First-principles data

| Compound | Space group | Case | observed | Theory | Mean atomic volume [Å³/atom] |
|---|---|---|---|---|---|
| CaPd(PO4)2 | P-3 | - | - | DFT (r2SCAN) | 11.4 |
| PdAu | C2/m | - | - | DFT (r2SCAN) | 16.2 |
| La3SnO | C2/m | - | - | r²SCAN+rVV10 | 27.7 |
| ZnIn2SnO6 | R3 | - | - | DFT (r2SCAN) | 12.1 |
| Li3LuAs2 | P-3m1 | - | - | DFT-LDA | 15.9 |
| Cu2HgSiS4 | I-42m | - | - | DFT (r2SCAN) | 19.2 |
| C2Sb2O6S2 | C2/c | pressurized to 6 GPa | - | r²SCAN+D3(BJ) | 14.5 |
| Mg3HgSe4 | P-43m | - | - | DFT (r2SCAN) | 26.9 |
| CaRhPN | P4/nmm | - | - | DFT (r2SCAN) | 14.9 |
| MoO2F2 | Cmcm | - | - | r²SCAN+rVV10 | 12.6 |
| K2Np3O8(SeO3)2 | P-1 | - | - | DFT (r2SCAN) | 17.0 |
| TiNiCu4Al2 | Pmmm | biaxially strained by +1% in the (010) plane | - | EAM (force field) | 14.1 |
| ReCoBe | Imma | - | - | DFT (r2SCAN) | 10.6 |
| Mn2AsTe2 | R-3m | - | - | r²SCAN+rVV10 | 22.9 |
| Sc3Sb2As | Immm | - | - | DFT (r2SCAN) | 23.8 |
| BNH2 | P43212 | at 1.5 GPa | BNH2 (P43212) at ambient pressure: volume 10.14 Å³/atom (diffraction) | r²SCAN+D4 | 8.3 |
| V2MoCr | Fm-3m | - | - | DFT (PBEsol) | 13.0 |
| Ag5Al | P4/mmm | -1.5% uniaxial strain along [100] | - | DFT (r2SCAN) | 16.8 |
| Fe8Al3 | R-3m | - | - | SevenNet-l3i5 (machine-learned potential) | 12.0 |
| Ag2AlBSe4 | I-4 | - | - | DFT (r2SCAN) | 21.9 |
| Sr2RuGa | R3m | biaxially strained by +0.75% in the (0001) plane | - | r²SCAN+rVV10 | 32.8 |
| Mg30NiAlO32 | P4/mmm | - | - | r²SCAN+U | 9.3 |
| NaHgCl3 | Pnma | - | - | r²SCAN+rVV10 | 25.9 |
| Zr4Ni5Ag3Sn4 | P-43m | - | - | DFT (r2SCAN) | 16.9 |
| Fe3Rh2Ir4 | C2/m | - | - | DFT (r2SCAN) | 13.5 |
| Cu2MgSiTeSe3 | Pmn21 | - | - | r²SCAN+rVV10 | 23.0 |
| AgCuHgSnS4 | I-4 | biaxially strained by +1% in the (100) plane | - | vdW-DF2 | 26.1 |
| Sc4IrPd2Ag | R-3m | - | - | DFT (r2SCAN) | 18.0 |
| MnFeGe | Pmmn | at 8 GPa | - | DFT (PBEsol) | 12.0 |
| Sr2AuIn2 | Amm2 | - | - | DFT (r2SCAN) | 29.8 |
| Sr4RhAg3 | R-3m | - | - | vdW-DF-C09 | 26.3 |
| CoSnF6 | R-3 | - | volume 13.65 Å³/atom (diffraction) | DFT (r2SCAN) | 13.2 |